compound, space group, functional, remark, result, experiment
MnNi₂P₂, P-3m1, r2SCAN+rVV10, -, density ρ 6.07 g/cm^3; E_compound − E_competing phases 77 meV per atom; cohesion energy 4.59 eV/atom; electronic DOS g(EF) 0.46 per eV per atom, -
potassium tetrabromoplatinate(II) (K₂PtBr₄), P4/mmm, PET-OMAD-S (machine-learned potential), without LO-TO splitting, top zone-centre optical mode 234 cm^-1, "highest zone-centre phonon = 232 cm⁻¹ (powder, far-infrared transmission)"
Li2Mg2HgCd5, R-3m, r2SCAN, -, formation energy -0.19 eV/atom, -
TiTaMoAl₅, P4/mmm, r2SCAN+SOC, -, average DOS within approximately ±0.2 eV of the Fermi level 0.525 states/eV per atom, -